## Fm-3m Rh2P(110) on F-43m AgI(110)
r²SCAN+rVV10 with HSE06 band edges results
remark: this method failed a lab check: a barrier's change between two metals on one substrate
electron barrier height: 1.06 eV
hole barrier height: 1.21 eV

## α-quartz SiO₂ (P3₂21, trigonal)
r²SCAN+rVV10 results
G: 45 GPa
Young's modulus E: 100 GPa
observed: shear modulus = 44.1 GPa (single crystal, Hill average of measured single-crystal constants), Young's modulus = 95.6 GPa (single crystal, Hill average of measured single-crystal constants)

## monoclinic Bi₇O₅F₁₁ (C2, monoclinic)
r²SCAN results
average Bader charge of Bi: 2.13 e
average Bader charge of O: -1.23 e
average Bader charge of F: -0.79 e

## monoclinic Ca₂YVO₆ (P2₁/c, monoclinic)
r²SCAN results
vibrational frequency with the highest IR intensity: 166 cm⁻¹
integrated intensity of the strongest infrared absorption band: 2072 km/mol
total intensity of the IR-active modes: 16265 km/mol
maximum polar-mode LO frequency ωLO: 718 cm⁻¹

## orthorhombic Sc₄Ga₃Si (Pmm2, orthorhombic)
r²SCAN results
resistivity–mean free path product along the worst axis: 26.8 ×10⁻¹⁶ Ω m²
degree of spin polarization of the current: 15 %

## Ce3Pt3In2Sn (Amm2)
r²SCAN results
bare plasma frequency ωpl: 1.66 eV
vF,rms: 1.37 ×10⁵ m/s
figure of merit ρ0λ: 31.2 ×10⁻¹⁶ Ω m²
ħω_p,min: 1.47 eV
maximum plasma energy ħω_p: 1.96 eV
ρ × λ (best axis): 23.9 ×10⁻¹⁶ Ω m²

## tetragonal PrOF (P4/nmm, tetragonal)
PBEsol results
volume: 13 Å^3/atom

## L10 MnPd (P4/mmm), -0.75% uniaxial strain along [110]
SCAN results
total magnetic moment per atom: 0.0 μB per atom

## β1-K₂ThF₆
r²SCAN results
hull distance: 0.0 meV atom⁻¹
E_coh per atom: 5.33 eV per atom
density ρ: 4.95 g/cm³
E_form (SOC): -3.894 eV per atom
observed: density = 4910 kg/m³, or 4.91 g/cm³ (hexagonal)

## tetragonal TiIn₂C (I4/mmm, tetragonal)
r²SCAN results
E_f: -0.3 eV per atom

## rhombohedral Na₃MnCr₃O₈ (R3̄m, rhombohedral)
r²SCAN+U results
asymptotic Curie temperature: -30 K

## BaCa2Mg2Ga2 (R-3m)
r²SCAN results
⟨ε2^inter⟩ (800–2500 nm): 20